ordered Mg0.2Hg0.8Se [I-4m2]; r2SCAN+rVV10; cell volume per atom 28.4 Å³ per atom
ordered LiMg0.5Cd0.5Sb [P-4m2]; revTPSS; cell volume per atom 24.3 Å³ per atom
BeO [Pm-3n], at 5 GPa; PBEsol; cell volume per atom 8.2 Å³ per atom [expt.: BeO (P63mc) at ambient pressure: volume = 6.90 Å³/atom (diffraction)]
BaSrAuAs [F-43m]; PET-MAD-S 1.6 (machine-learned potential); cell volume per atom 29.7 Å³ per atom
AgH4WNS4 [I-4]; HSE06+D3; cell volume per atom 17.0 Å³ per atom
ordered Zn0.75Hg0.25S0.5Se0.5 [C2]; r2SCAN+D3(BJ); cell volume per atom 22.2 Å³ per atom
Y2SeO5 [Aem2]; rVV10; cell volume per atom 14.7 Å³ per atom
Y2MgAg3 [P-3m1]; r²SCAN; cell volume per atom 22.1 Å³ per atom
NaAlO2 [I-42d]; HSE06; cell volume per atom 12.2 Å³ per atom
CaSc2Te4 [C2/m]; r2SCAN+rVV10; cell volume per atom 31.6 Å³ per atom
ScLuTe3 [Cmc21]; rVV10; cell volume per atom 32.6 Å³ per atom
Fr2VAs2 [Ibam]; r2SCAN+rVV10; cell volume per atom 36.8 Å³ per atom